First-principles data

We ran optB88-vdW on ZnWO4 in P2/c and found that its lattice parameter a is 4.698 Å, its unit-cell edge length b is 5.774 Å, its c-axis length is 4.957 Å and its β angle is 90.62 °. Experimentally, it has a = 4.689 Å (single crystal, 293 K, single-crystal X-ray diffraction, on the paper's own axes). When HfTa3Nb2C3 in #156 is calculated with PET-OMat-S (machine-learned potential), the frequency of the lowest Γ-point optical mode (negative values denote imaginary frequencies) is 42.60 cm⁻¹. We ran r2SCAN on lanthanum pentaphosphate in #14 (temp. 300 K) and found that its 100 × F_cubic/F_harmonic at classical thermal displacements is 13. We ran r²SCAN shifted to the HSE06 gap on LiCdPaS4 in Imma and found that its computed absorption edge offset above Eg is 0.30 eV, its direct-transition absorption onset at α = 10 × 10⁴ cm⁻¹ is 2.87 eV, its α_direct at λ = 589 nm is 0.00 per μm and its ideal solar cell efficiency for a 0.5 μm thick absorber with direct absorption only is 7.9 %. We ran r2SCAN on Sc12Ni5Sn in #71 and found that its average volume per atom is 19.7 A^3/atom. When EuHf(PO4)2 in #12 is calculated with HSE06, the computed direct band gap is 3.02 eV and the computed band gap with SOC is 2.74 eV. When the (11-20) face of Ge5SSe3Te in #160 (4.0 Å thick film) is calculated with HSE06, the computed electronic band gap is 1.54 eV. We ran phonons alone in PBEsol, at 300 K on Sc5Ti3N8 in R-3m and found that its electron mean free path λ (300 K) is 9.4 nm. When LaBiV2O8 in #119 is calculated with r2SCAN, the compression modulus is 118 GPa. When K3AgNp2S6 in #12 is calculated with r²SCAN+rVV10, the maximum integrated spin magnetization within an atomic sphere is 2.94 μ_B. When ScAlSe3 in #62 is calculated with r²SCAN+rVV10, the Sc rms displacement from equilibrium along a, ⟨u_a²⟩^(1/2), at 298 K is 0.115 Å, the r.m.s. amplitude of vibration of scandium parallel to the b axis at 298 K is 0.093 Å, the √⟨u_c²⟩ of Sc at 298 K is 0.108 Å, the Al rms displacement from equilibrium along a, ⟨u_a²⟩^(1/2), at 298 K is 0.118 Å, the r.m.s. amplitude of vibration of aluminum parallel to the b axis at 298 K is 0.099 Å and the √⟨u_c²⟩ of Al at 298 K is 0.112 Å. We ran r²SCAN+rVV10 on Sr2Sn2N in #11 and found that its mean Bader atomic volume of strontium is 20.5 Å3, its mean Bader atomic volume of tin is 37.2 Å3 and its mean Bader atomic volume of nitrogen is 20.8 Å3.